First-principles data

r2SCAN gives alpha-cristobalite SiO2 in P41212 an elastic constant C11 of 57.7 GPa, an elastic constant C12 of 4.4 GPa, an elastic constant C13 of -9.0 GPa, an elastic constant C33 of 46.4 GPa, an elastic constant C44 of 75.2 GPa and an elastic constant C66 of 27.8 GPa. When SiO2 (P41212) is measured, the C11 is 59.4 GPa (single crystal, Brillouin scattering), the C12 is 3.8 GPa (Brillouin scattering), the C13 is -4.4 GPa (Brillouin scattering), the C33 is 42.4 GPa (single crystal, Brillouin scattering), the C44 is 67.2 GPa (single crystal, Brillouin scattering) and the C66 is 25.7 GPa (single crystal, Brillouin scattering).
r2SCAN gives La3Ni2Sn4 in C2/m a La 5d electron count per atom (filled states) of 2.1, a centroid of the occupied La 5d PDOS (E_F = 0) of -1.91 eV, a La 4f electron count per atom (filled states) of 0.2, a centroid of the occupied La 4f PDOS (E_F = 0) of -1.21 eV, a Ni 3d electron count per atom (filled states) of 8.9 and a centroid of the occupied Ni 3d PDOS (E_F = 0) of -1.43 eV.
HSE06 predicts that TiPbLiF6 in Cc has a magnitude of the largest Ti magnetic moment within atomic spheres of 0.71 μ_B.
r²SCAN+rVV10 predicts that Si (110) [Fd-3m] covered by La2O3 (110) [Ia-3] has an interface separation energy of 1.95 J/m2, a closest atomic contact across the interface of 1.70 Å and an interface dipole of -3.75 eV.
r2SCAN gives Au2Pd8Rh in C2/m a magnitude of the Rh spin magnetic moment with spin-orbit coupling of 1.27 μ_B, a magnitude of the Pd spin magnetic moment with spin-orbit coupling of 0.33 μ_B and a net spin moment μ_S from a spin-orbit calculation of 3.92 μB per formula unit.
r²SCAN+rVV10 gives C8H10N8O2 in P21/c a main component V_zz of the EFG tensor at O of -13.7 ×10²¹ V/m², an O-site field-gradient asymmetry parameter of 0.72, an unsigned quadrupole coupling constant (QCC) of O of 8.50 MHz and a position of the highest-frequency peak in the oxygen NQR spectrum of 2.35 MHz.
LDA predicts that Sb substituting for Ir in B2 IrAl in Pm-3m (1 in 16) (remark: doubtful: it includes the strain energy of another functional's geometry) has an energy of substitution of 5.1 eV.
r²SCAN with HSE06 band edges gives beryllium at the aluminum position (BeAl) in calcium titanate-type Al2MgO4 (at the allowed chemical potentials that minimize its formation energy) (remark: further charges may be stable) a formation energy with the Fermi level at midgap of 1.11 eV.
r2SCAN predicts that CuV2Sb3 in P-4m2 has an ε_2 at 0.5 eV excluding the intraband (Drude) term of 22, an ε_2 at 0.75 eV excluding the intraband (Drude) term of 20, an ε_2 at 1 eV excluding the intraband (Drude) term of 20, an ε_2 at 1.25 eV excluding the intraband (Drude) term of 21, an ε_2 at 1.5 eV excluding the intraband (Drude) term of 19 and an ε_2 at 2 eV excluding the intraband (Drude) term of 21.
r²SCAN with HSE06 band edges predicts that VSb2/4H-SiC (0001) (remark: this method failed its lab check) has a Schottky barrier height for electrons of 1.10 eV and a Schottky barrier height for holes of 2.04 eV.
r2SCAN predicts that GaIn2Ca in P4/mmm has an optical absorption per unit volume of a small spherical particle in water between 400 and 700 nm of 9.5 μm²/μm³ and an optical absorption per unit volume of a small spherical particle in water between 700 and 1350 nm of 1.9 μm²/μm³.
PET-OMat-S (machine-learned potential) gives PbAlHf4 in I422 a highest Γ-point phonon frequency of the simulation cell of 352.7 cm⁻¹ and an enthalpy of mixing ΔH_mix from the I4/mcm end members Hf2Pb and Hf2Al of -25.79 meV/atom.
r²SCAN+rVV10 with HSE06 band edges predicts that a PtSn2 (110) [Fm-3m] contact to ScPdSb (110) [F-43m] (remark: this method failed a lab check: a barrier's change between two metals on one substrate) has a Schottky barrier height for electrons of 0.32 eV and a Schottky barrier height for holes of 0.08 eV.
r2SCAN predicts that recoil-free γ-ray resonance absorption by ruthenium-99 in Sn2RuCa2 in C2/m has a Ru Mössbauer shift δ (w.r.t. Ru metal) of -0.54 mm/s, a quadrupole coupling eQV_zz at the Ru site of -0.35 mm/s, a main component V_zz of the EFG tensor at Ru of -4.56 ×10²¹ V/m² and a Ru-site field-gradient asymmetry parameter of 0.09.
HSE06 + spin-orbit coupling predicts that CB electrons in AlMg2AgS4 in I-42m has a maximum power factor per unit relaxation time (PF/τ) at room temperature of 2.1 ×10¹⁰ W/(m K² s), a maximum power factor per unit relaxation time (PF/τ) at 600 K of 5.7 ×10¹⁰ W/(m K² s) and a maximum power factor per unit relaxation time (PF/τ) at 900 K of 12 ×10¹⁰ W/(m K² s).
r2SCAN predicts that ordered Hf0.5Zr0.5In in P4/mmm has a main component V_zz of the EFG tensor at Hf of 14.5 ×10²¹ V/m², a Hf-site field-gradient asymmetry parameter of 0.00, an unsigned quadrupole coupling constant (QCC) of Hf of 1181 MHz, a position of the highest-frequency peak in the hafnium NQR spectrum of 253 MHz, a main component V_zz of the EFG tensor at Zr of 5.61 ×10²¹ V/m² and a Zr-site field-gradient asymmetry parameter of 0.00.